{"formula": "BaCoInO4", "sg": "#1", "xc": "r2SCAN+U", "volume [Å^3/atom]": 13}
{"formula": "Bi4Sc5Te", "sg": "#71", "xc": "r2SCAN", "volume [Å^3/atom]": 27}
{"formula": "BaPt4Sn4", "sg": "#86", "xc": "r2SCAN", "volume [Å^3/atom]": 24}
{"formula": "Pd3Al7", "sg": "Im-3m", "xc": "r2SCAN", "volume [Å^3/atom]": 17}
{"formula": "CeIn2Pd", "sg": "#63", "xc": "r2SCAN", "volume [Å^3/atom]": 23}
{"formula": "ordered Mg0.2Hg0.8S0.4Se0.6", "sg": "#160", "xc": "SevenNet-0 (machine-learned potential)", "volume [Å^3/atom]": 28}
{"formula": "Cd5S3Se3Zn", "sg": "#156", "case": "-1.5% (10-10) biaxial strain", "xc": "PBEsol", "volume [Å^3/atom]": 25}
{"formula": "B2 MnNi", "sg": "#221", "case": "uniaxially strained by +3% along [111]", "expt.": "unstrained MnNi (Pm-3m): volume = 13.23 Å³/atom (diffraction)", "xc": "HSE06", "volume [Å^3/atom]": 13}
{"formula": "TiNb5Ru10B4", "sg": "P4/m", "xc": "r2SCAN", "volume [Å^3/atom]": 13}
{"formula": "ordered Cd0.5Zn0.5O", "sg": "#33", "xc": "r2SCAN", "volume [Å^3/atom]": 14}
{"formula": "RbK2I2", "sg": "P4/nmm", "xc": "rev-vdW-DF2", "volume [Å^3/atom]": 53}
{"formula": "F8GePt", "sg": "#7", "case": "spin polarization neglected", "xc": "r2SCAN+rVV10", "volume [Å^3/atom]": 12}
{"formula": "Co2Fe", "sg": "C2/c", "case": "-1.2% uniaxial strain along [010]", "xc": "SevenNet-0 (machine-learned potential)", "volume [Å^3/atom]": 11}
{"formula": "ordered GeS0.25Se0.5Te0.25", "sg": "#65", "xc": "LDA", "volume [Å^3/atom]": 22}
{"formula": "AlIn2GaP3Sb", "sg": "Pm", "case": "-0.8% biaxial strain in the (001) plane", "xc": "HSE06", "volume [Å^3/atom]": 25}
{"formula": "Ni7ZnAs2", "sg": "I4/mmm", "xc": "r2SCAN", "volume [Å^3/atom]": 12}
{"formula": "C4SiTaZr2", "sg": "#156", "case": "under an applied pressure of 4.5 GPa", "xc": "HSE06", "volume [Å^3/atom]": 14}
{"formula": "Li4O5U", "sg": "#87", "case": "+1.5% (001) biaxial strain", "xc": "r2SCAN+rVV10+SOC", "volume [Å^3/atom]": 10}
{"formula": "IrSi3", "sg": "#186", "expt.": "volume = 13.57 Å³/atom (diffraction)", "xc": "PBE0", "volume [Å^3/atom]": 15}
{"formula": "Pt3Zn", "sg": "#187", "expt.": "Pt3Zn (Pm-3m): volume = 14.75 Å³/atom (diffraction)", "xc": "PET-OMat-S (machine-learned potential)", "volume [Å^3/atom]": 15}
{"formula": "Bi2O2Te", "sg": "#139", "xc": "PBEsol", "volume [Å^3/atom]": 20}
{"formula": "CuAu-I-type MnPt", "expt.": "volume = 13.79 Å³/atom (diffraction)", "xc": "r2SCAN", "volume [Å^3/atom]": 15}
{"formula": "Au4Pb", "sg": "#87", "xc": "PBEsol", "volume [Å^3/atom]": 19}
{"formula": "ZrNb14W", "sg": "Cmmm", "xc": "r2SCAN", "volume [Å^3/atom]": 18}